[DFT-r2SCAN] TiRhPd (#194): absorption cross section per unit volume of a small sphere in water from 400 to 700 nm = 7.9 μm²/μm³, absorption cross section per unit volume of a small sphere in water from 700 to 1350 nm = 3.1 μm²/μm³
[DFT-r2SCAN] CeOs4B4 (#86), 300 K: percentage ratio of third-order to harmonic forces under classical thermal sampling = 13, percent of heat-carrying phonon scattering due to four-phonon processes = 3, coherence contribution to lattice thermal conductivity in percent = 1
[DFT-r2SCAN] ScPt5Al (P4/mmm): electric field gradient Vzz at Sc = -1.01 ×10²¹ V/m², EFG asymmetry (Sc) = 0.00, magnitude of the Sc quadrupole coupling constant = 5.35 MHz, highest NQR transition frequency for Sc = 1.15 MHz, electric field gradient Vzz at Al = 0.05 ×10²¹ V/m², EFG asymmetry (Al) = 0.00
[DFT-r2SCAN] CaPd4Si4 (#137): average imaginary part of the interband relative permittivity (800–2500 nm) = 31
[SOGGA11] chalcopyrite AGS (#122), +1% axial strain in the [100] direction: volume = 23 Å³/atom; vs measured: unstrained AgGaS2 (I-42d): volume 21.30 Å³/atom (diffraction)
[DFT-r2SCAN] Sr3Cu4Si4 (#71): ρλ figure of merit along the worst transport axis = 29.8 ×10⁻¹⁶ Ω m²
[r2SCANh] hexagonal MnPtGa (P63/mmc): formation energy = -0.7 eV per atom
[DFT-HSE06] Li2PuZr2S6 (#12): calculated VBM–CBM gap = 0.0 eV
[r2SCAN+rVV10] Zr5AsSe4 (I4/mmm): volumetric mass density = 6.82 g/cm³, signed distance to the hull of all other phases (positive above) = 227 meV atom⁻¹, cohesive energy (E_coh) = 5.69 eV per atom, total DOS at the Fermi energy = 0.59 per eV per atom
[DFT-HSE06] CaMgS2 (#51): calculated minimum vertical gap between the valence and conduction bands = 3.85 eV
[DFT-r2SCAN] bixbyite In2O3 (Ia-3): rigidity modulus = 64 GPa, E-modulus = 172 GPa; vs measured: In2O3 (phase not stated): Young's modulus 160.03 GPa (film, 298 K, crystallised by plasma bombardment at -800 V bias, on glass, 30 nm indentation depth, nanoindentation)
[r2SCAN+rVV10] AgBi5S8 (#216): electric field gradient Vzz at Ag = 0.00 ×10²¹ V/m²
[DFT-r2SCAN] RhPd4Pt3 (#25): ⟨μ_spin(Rh)⟩ including induced moments = 1.22 Bohr magnetons
[DFT-r2SCAN] PdGeSbO6 (#15): absolute local spin moment on Pd including SOC = 0.62 Bohr magnetons, net spin magnetic moment including spin–orbit interaction = 1.00 μB per formula unit
[DFT-PBEsol] MgCdZnSe3 (P3m1): mh* (harmonic average over directions) = 0.281 m_0, arithmetic mean of the Voigt and Reuss shear moduli = 17.92 GPa, Hill-averaged Young's modulus = 48.34 GPa, elastic stiffness c11 = 81.80 GPa, elastic stiffness c12 = 40.53 GPa
[mBEEF] Cd4HgTe2Se3 (Cm), +1.5% biaxial strain in the (100) plane (remark: doubtful: the gap is so narrow that the bands may be crossed or inverted): calculated VBM–CBM gap = 0.1 eV
[DFT-r2SCAN] Sc4SbSe2 (#63): elongation of the Wulff shape = 1.24, flatness of the crystal's equilibrium form = 1.01, fractional area of the dominant set of symmetry-equivalent faces on the Wulff polyhedron = 60 %, mean surface energy of the equilibrium morphology = 0.74 J/m², E_f of a 5 nm nanoparticle = -1.229 eV per atom
[DFT-r2SCAN] Bi6IrO12 (#148): minimum Ir–O interatomic distance = 1.95 angstrom, minimum Bi–O interatomic distance = 2.17 angstrom
[DFT-r2SCAN] La2PtCuZn4 (#38): avg. Bader charge (La) = 1.40 e, avg. Bader charge (Pt) = -1.42 e, avg. Bader charge (Cu) = -0.66 e, avg. Bader charge (Zn) = -0.18 e
[r2SCAN+rVV10] TaN-terminated ε-TaN-structured TaN(11−21)/Ag(001) interface: interfacial cleavage energy = 2.02 J/m², adhesion energy Wad (capped at twice the metal's surface energy) = 2.02 J/m², contact angle = 56 deg, film–substrate separation = 2.17 angstrom
[DFT-r2SCAN] Ti2AlN (#166): rigidity modulus = 109 GPa, E-modulus = 267 GPa, Poisson's ratio = 0.23, volumetric mass density = 4.31 g/cm³, hydrostatic bulk modulus = 163 GPa, A^U = 0.60; vs measured: Ti2AlN (MAX phase, hexagonal, P63/mmc): Young's modulus 286 GPa, Poisson's ratio 0.18; Ti2AlN (P63/mmc): shear modulus 120 GPa (speed of sound), bulk modulus 169 GPa (powder, synchrotron X-ray diffraction in a diamond anvil cell to about 50 GPa); Ti2AlN (hexagonal H phase, P63/mmc): density 4.31 g/cm³ (298 K, calculated from lattice parameters)
[r2SCAN+U] 12H-Na2Ba6Mn2Ru2O17: formation energy = -2.3 eV per atom
[r2SCAN+rVV10] Ra2H2S (P-3m1): highest NQR transition frequency for S = 0.087 MHz
[r2SCAN+U] TiSnNbO6 (#163), 300 K: median heat-carrier MFP = 28 nm, median vg (heat carriers) = 3.5 km/s, median lifetime of heat-carrying phonons = 7.2 ps
[DFT-HSE06] TiNbGa2As2 (#99): lowest optical phonon frequency at Γ (imaginary shown as negative) = 82.08 1/cm
[a learned potential, harmonic, on a structure that the potential relaxed and DFT didn't] Hf2AlB6 (#191): lowest zone-center optical phonon frequency (MLIP, imaginary shown as negative) = 115 1/cm, maximum phonon frequency at Γ from a machine-learned interatomic potential (no NAC) = 889 1/cm, phonon ω_min over cell-doubling q (ML potential, < 0 if imaginary) = 29 1/cm, most negative phonon frequency (MLIP, 0 if no imaginary modes) = 0 1/cm, MLIP maximum phonon frequency = 889 1/cm, average vibrational frequency calculated with a machine-learned force field = 486 1/cm
[DFT-r2SCAN] BiCu6Se6 (Pnma): calculated VBM–CBM gap = 0.0 eV
[r2SCAN+rVV10] La2TeS2 (#164), 600 K: phonon thermal conductivity in the a direction inside one 100 nm grain = 1.7 W/(m·K), b-axis lattice thermal conductivity of a single 100 nm grain = 1.7 W/(m·K), lattice contribution to the thermal conductivity along c within one grain of size 100 nm = 1.9 W/(m·K)
[r2SCAN+rVV10 with HSE06 band edges] hexagonal CaAgP(0001) deposited on hexagonal MoTe2(0001): valence-band offset (CaAgP minus MoTe2) = 1.15 eV, conduction-band offset (CaAgP minus MoTe2) = 0.0883 eV
[r2SCAN+U] CaCo3Pd4O12 (Im-3): average volume of calcium atoms by Bader partitioning = 11.6 Å³, average volume of cobalt atoms by Bader partitioning = 9.3 Å³, average volume of palladium atoms by Bader partitioning = 11.1 Å³, average volume of oxygen atoms by Bader partitioning = 10.6 Å³
[r2SCAN+rVV10] BaSeS2 (#113): one-dimensional r.m.s. amplitude of vibration of barium atoms at 298 K = 0.106 angstrom, one-dimensional r.m.s. amplitude of vibration of selenium atoms at 298 K = 0.102 angstrom, one-dimensional r.m.s. amplitude of vibration of sulfur atoms at 298 K = 0.107 angstrom
[DFT-r2SCAN] La3RuSn (P-1), 99Ru Mössbauer spectrum: Ru Mössbauer isomer shift with respect to ruthenium metal = -0.09 mm/s, Ru quadrupole interaction eQV_zz = -1.04 mm/s, electric field gradient Vzz at Ru = -13.4 ×10²¹ V/m², EFG asymmetry (Ru) = 0.83